{"formula": "K3Ag3As2", "sg": "#166", "case": "strontium incorporated on the silver sublattice (Sr_Ag)", "xc": "r²SCAN+rVV10 with HSE06 band edges", "0–0 transition energy for hole capture starting from charge state 0 [eV]": 1.43, "reorganization energy for hole capture by the q = 0 defect [eV]": 0.10, "vertical emission energy for radiative hole capture by the 0 state [eV]": 1.33, "emission linewidth at 300 K for hole capture by the 0 charge state [eV]": 0.17}
{"formula": "YMg11In", "sg": "#12", "xc": "r2SCAN meta-GGA", "Y 4d partial density of states at the Fermi level per eV per Y atom": 1.08, "In 5s partial density of states at the Fermi level per eV per In atom": 0.050, "In 5p partial density of states at the Fermi level per eV per In atom": 0.34}
{"formula": "Sr3NiIn3Ge2", "sg": "#189", "xc": "r2SCAN meta-GGA", "λ at the reflectance dip [nm]": 410, "reflectivity at the dip wavelength [%]": 47}
{"formula": "LaAg2Zn", "sg": "#225", "xc": "r2SCAN meta-GGA", "real part of the dielectric constant at a wavelength of 633 nm": -11, "imaginary part of the dielectric constant at a wavelength of 633 nm": 12}
{"formula": "alpha-Ti", "sg": "#194", "case": "-1% strain applied along the [11-20] axis", "experiment": "unstrained Ti (P63/mmc): volume 17.64 Å³/atom (diffraction)", "xc": "MEAM (force field)", "volume [A^3/atom]": 17.5}
{"formula": "CrRh3O6", "sg": "#146", "xc": "HSE06 hybrid DFT", "remark": "the magnetic order is undecided", "total magnetic moment per atom [μB per atom]": 0.30}
{"formula": "AgPS2", "sg": "R-3", "xc": "r2SCAN meta-GGA", "bulk modulus under hydrostatic loading [GPa]": 28.4}
{"formula": "Bi10Se3", "sg": "#166", "xc": "r²SCAN+rVV10", "ρ [g/cm3]": 9.05, "formation energy with respect to competing phases [meV per atom]": 8, "cohesive energy of the solid [eV per atom]": 2.74, "DOS at EF [per eV per atom]": 0.07}
{"formula": "Cd4SnSiO8", "sg": "F-43m", "xc": "PET-OMAD-S (machine-learned potential)", "wavenumber of the lowest-lying optical phonon at the Brillouin zone centre (negative if imaginary) [cm-1]": 59.34, "isotropic average of the lattice thermal conductivity tensor at 300 K [W/(m K)]": 4.625, "average lattice thermal conductivity of the isotopically pure crystal at 300 K [W/(m K)]": 4.685}
{"formula": "ScAlV2O6", "sg": "#1", "xc": "r²SCAN+U and HSE06", "remark": "signs depend on the cell's orientation", "piezoelectric tensor component e31 [C/m2]": 0.29, "piezoelectric tensor component e32 [C/m2]": 0.11, "piezoelectric tensor component e33 [C/m2]": -0.08, "piezoelectric tensor component e34 [C/m2]": -0.27, "piezoelectric tensor component e35 [C/m2]": -0.05, "piezoelectric tensor component e36 [C/m2]": -0.09}
{"formula": "LaSc2O4", "sg": "#63", "xc": "r2SCAN meta-GGA", "surface energy of the most stable facet and termination [J/m^2]": 0.97, "WF of the most easily formed facet in its most stable termination [eV]": 2.49}
{"formula": "h-BN", "sg": "P63/mmc", "case": "Al on B's site next to B on N's site", "xc": "HSE06 hybrid DFT", "remark": "Al_B–B_N(+4) may not be converged", "total magnetic moment in charge state +4 [μB]": 0}
{"formula": "NbMo2", "sg": "Cmcm", "case": "at 6 GPa", "xc": "HSE06 hybrid DFT", "wavenumber of the lowest-lying optical phonon at the Brillouin zone centre (negative if imaginary) [cm-1]": 148.2}
{"formula": "C12H8Cl6O2", "sg": "P-1", "xc": "r²SCAN+rVV10", "mean Bader basin volume V_Bader of C [Å^3]": 7.7, "mean Bader basin volume V_Bader of H [Å^3]": 6.3, "mean Bader basin volume V_Bader of O [Å^3]": 15.8, "mean Bader basin volume V_Bader of Cl [Å^3]": 29.1}
{"formula": "BaTm2Se4", "sg": "#62", "xc": "r²SCAN+rVV10 shifted to the HSE06 gap", "RI at 589 nm (along a)": 2.61, "nb(589 nm)": 2.68, "nc(589 nm)": 2.66}
{"formula": "BaSeO4", "sg": "#88", "xc": "r2SCAN meta-GGA", "main component Vzz of the EFG tensor at Ba [×10²¹ V/m²]": -2.66, "EFG asymmetry (Ba)": 0.00, "magnitude of e²qQ/h at the Ba site [MHz]": 15.2, "highest zero-field quadrupole resonance frequency of the Ba nuclei [MHz]": 7.60, "main component Vzz of the EFG tensor at Se [×10²¹ V/m²]": 0.53, "EFG asymmetry (Se)": 0.00}
{"formula": "BiCoSe", "sg": "#198", "case": "chlorine incorporated on the selenium sublattice (Cl_Se)", "xc": "r²SCAN with HSE06 band edges", "(+/0) charge transition level above the VBM [eV]": 0.79, "donor ionization energy (+/0) [eV]": 0.03}
{"formula": "MnSnF6", "sg": "#225", "xc": "r²SCAN+U", "main component Vzz of the EFG tensor at F [×10²¹ V/m²]": 14.3, "EFG asymmetry (F)": 0.00}
{"formula": "B2PAs", "sg": "#122", "case": "-4.5% [110] uniaxial strain, lateral dimensions fixed", "xc": "PET-MAD-S 1.6 (machine-learned potential)", "strain energy per atom [meV per atom]": 30.09, "uniaxial stress σ (positive in tension) [GPa]": -17.76}
{"formula": "delafossite CuRhO2", "sg": "#166", "case": "rhodium-on-copper antisite defect (Rh_Cu)", "xc": "r²SCAN with HSE06 band edges", "remark": "further charges may be stable", "(+/0) charge transition level above the VBM [eV]": 0.75, "donor ionization energy (+/0) [eV]": 1.50, "acceptor ionization energy (0/-) [eV]": 1.51, "(0/-) charge transition level below the CBM [eV]": 0.74}
{"formula": "chalcopyrite CuAlSe2", "sg": "#122", "case": "structure from r2SCAN relaxation", "experiment": "band gap 2.7 eV (chalcopyrite, 298 K)", "xc": "an optimally tuned hybrid with spin-orbit coupling", "calculated band gap [eV]": 2.56}
{"formula": "BaMn2Sb2", "sg": "I4/mmm", "xc": "AM05", "remark": "in its own antiferromagnetic order", "total magnetic moment per atom [μB per atom]": 0.00}
{"formula": "Na2Pb3S4", "sg": "#12", "xc": "r²SCAN+rVV10", "energy above the ground-state hull [meV per atom]": 40, "cohesive energy of the solid [eV per atom]": 3.48, "ρ [g/cm3]": 5.41, "formation energy per atom including spin-orbit coupling [eV per atom]": -0.755}
{"formula": "BaPdSb2", "sg": "Cmcm", "xc": "r2SCAN meta-GGA", "E_form [eV per atom]": -0.91}
{"formula": "Pt (100) on top of LiI (100)", "xc": "r²SCAN+rVV10", "minimum interfacial distance [Å]": 2.56, "interface dipole barrier [eV]": 1.95}
{"formula": "interface between Au and Si (001)", "experiment": "Au on Si: Schottky barrier for electrons 0.82 eV (single crystal, (111) face, flat-band barrier, vacuum-cleaved surface, C/V), Schottky barrier for holes 0.34 eV (300 K)", "xc": "r²SCAN with HSE06 band edges", "Ec − EF at the interface [eV]": 0.733, "EF − Ev at the interface [eV]": 0.386}
{"formula": "2H-AgCoO2", "sg": "#194", "xc": "r²SCAN+U", "shortest Co–O bond length [Å]": 1.91, "shortest Ag–O bond length [Å]": 2.10}
{"formula": "Sc4Pd2CuAg", "sg": "#166", "xc": "r2SCAN meta-GGA", "shear modulus G [GPa]": 34.2, "modulus of elasticity in tension [GPa]": 92.6, "Poisson's coefficient ν": 0.36, "ρ [g/cm3]": 6.46, "bulk modulus under hydrostatic loading [GPa]": 107, "universal anisotropy index A^U": 0.12}
{"formula": "Mg5Ga4Al", "sg": "#123", "xc": "r2SCAN meta-GGA", "reflectance at a wavelength of 450 nm [%]": 82, "reflectance at a wavelength of 550 nm [%]": 73, "reflectance at a wavelength of 633 nm [%]": 76, "reflectance at a wavelength of 650 nm [%]": 77}
{"formula": "LaYb3S6(100) surface", "sg": "#11", "case": "terminated by S over YbS", "xc": "r²SCAN+rVV10", "work function Φ [eV]": 5.68}
{"formula": "Lu2Co3Ga9", "sg": "Cmcm", "xc": "r2SCAN meta-GGA", "E_form [eV per atom]": -0.43}
{"formula": "CaCr(PO4)2", "sg": "#147", "xc": "r²SCAN+U", "effective valence band density of states (300 K) [cm⁻³]": 6.3e+20, "separation of the two highest valence bands in the VBM spin channel [eV]": 0.00, "absolute VBM↑–VBM↓ separation [eV]": 0.21}